Computed values

According to r2SCAN, YAl3C3 [P63/mmc] has a bulk modulus of 168 GPa. According to r2SCAN, V2GeC [P63/mmc] has a formation energy of -0.54 eV/atom. According to r2SCAN, monoclinic V₇S₈ [C2, no. 5] has a magnetic moment of 0.00 μB/atom. According to r2SCAN, the (103) surface plane of tetragonal distrontium iridium tetroxide (Sr₂IrO₄) [I4/mmm, no. 139] (outermost layer a half-occupied layer of O, subsurface Sr) has a surface energy of 1.41 J/m2. According to r2SCAN+U+rVV10, monoclinic CsCu₂TcI₈ [C2/m, no. 12] has a nearest neighbours (Cu–I) of 2.54 Å, a nearest neighbours (Tc–I) of 2.72 Å and a nearest neighbours (Cs–I) of 3.86 Å. According to r2SCAN+rVV10, monoclinic Ga₂Se₃(010) covered by cubic LuS(100) has a shortest distance across of 2.79 Å and an interface dipole of -1.57 eV. At the r2SCAN+rVV10 level, a-Ga₁₅Ge₂₅Se₆₀ (remark: a learned potential made the glass) shows a density of 4.57 g/cm³. At the r2SCAN level, tetragonal Hf₂MnAu [P4/mmm, no. 123] shows a lowest optical phonon at the zone centre (negative if imaginary) of 86.33 cm⁻¹. According to r2SCAN+rVV10 with HSE06 band edges, an orthorhombic OsP₂(101)/cubic Ge(100) stack has a valence offset (film less substrate) of -0.786 eV and a conduction offset (film less substrate) of -0.0801 eV. At the r2SCAN level, tetragonal LaPdAgSn₂ [P4/nmm, no. 129] shows a resistivity times mean free path along worst axis of 27.6 ×10⁻¹⁶ Ω m². Experiment gives Cu3AsSe4 (I-42m) a formation enthalpy of -150 kJ/mol (at 298 K, by electromotive force measurements). According to PBEsol, cubic Cu₃AsSe₄ [P4̄3m, no. 215] has a formation energy of -0.13 eV/atom. At the r2SCAN level, tetragonal Ca₂Ag₂In [P4/mbm, no. 127] shows a permittivity at 633 nm (ε1) of -8.9 and a permittivity at 633 nm (ε2) of 11. At the r2SCAN level, CoSb2-type rhodium diphosphide shows a mean phonon frequency (Rh) of 216 cm-1 and a mean phonon frequency (P) of 346 cm-1. At the r2SCAN+rVV10 level, orthorhombic RuOF₂ [Immm, no. 71] shows an elastic constant (C11) of 234 GPa, an elastic constant (C12) of 17.8 GPa, an elastic constant (C13) of 25.5 GPa, an elastic constant (C22) of 720 GPa, an elastic constant (C23) of 4.4 GPa and an elastic constant (C33) of 55.5 GPa. According to r2SCAN, monoclinic In₅Sn [C2/m, no. 12] has a bulk modulus of 42 GPa. According to r2SCAN+SOC, tetragonal V₃WRu₂ [P4/mmm, no. 123] has a density of states within about 0.2 eV of the Fermi level of 0.935 states/eV per atom. According to PET-MAD-S 1.6 (machine-learned potential), ZrWN [Imma] has a lowest optical phonon at the zone centre (negative if imaginary) of 103.2 cm⁻¹. According to optB88-vdW, monoclinic CuInTeS [Cc, no. 9] (remark: doubtful: the gap is so narrow that the bands may be inverted) has an electron effective mass of 0.05 m_e. At the optB88-vdW level, orthorhombic TaAl [Immm, no. 71] shows a volume of 17.5 Å³/atom. At the r2SCAN level, Y6NiRh5 [Cmmm] shows a field gradient Vzz (Ni) of 0.39 ×10²¹ V/m², a field gradient's asymmetry (Ni) of 0.09, a quadrupole coupling size (Ni) of 1.54 MHz and a highest NQR line (Ni) of 0.772 MHz. According to r2SCAN+U, tavorite-type iron fluorosulfate [C2/c, no. 15] has an electron mass (along c) of 7.8 m_e and an electron mass (along b) of 7.8 m_e. At the PBEsol level, Sr2Rh2Ru [Immm] shows a density of states within about 0.2 eV of the Fermi level of 0.978 states/eV per atom, a spin polarisation near the Fermi level of 7.47 % and a largest spin moment on one atom of 0.714 μB. According to r2SCAN+U shifted to the HSE06 gap, triclinic V₆O₇F₅ [P1, no. 1] has a computed onset above band gap of 0.11 eV, an onset of direct absorption at 10 per μm of 1.76 eV, a direct absorption at 589 nm of 22 per μm and an efficiency of an ideal solar cell 0.5 μm thick by direct absorption of 27.3 %. Experiment gives VRh3 (Pm-3m) a volume of 13.55 Å³/atom (diffraction). At the r2SCAN level, L12 VRh₃ shows a volume of 13.4 Å³/atom.